Computed values

| crystal | space group | case | measured | method | result |
|---|---|---|---|---|---|
| Y(TeO3)F | P21/m, #11 | - | - | DFT-r2SCAN | net magnetic moment μ 0.0 μB per atom |
| TlIn5S7 | P21/m, #11 | - | - | DFT-r2SCAN | valence-band separation Ev1 − Ev2 0.36 eV |
| LiAc4CuO8 | Cmmm | - | - | DFT-r2SCAN | distance to the convex hull 14 meV atom⁻¹; cohesive energy per atom 5.96 eV atom⁻¹; crystallographic density Dx 8.26 g/cm3; ΔEf with SOC -2.939 eV atom⁻¹ |
| 1T-HfS2 | P-3m1, #164 | -0.75% (0001) biaxial strain | unstrained HfS2 (CdI2-type layered hexagonal, P-3m1): band gap 2.01 eV (single crystal, 300 K, optical absorption) | QSGW | calculated E_gap 2.2 eV |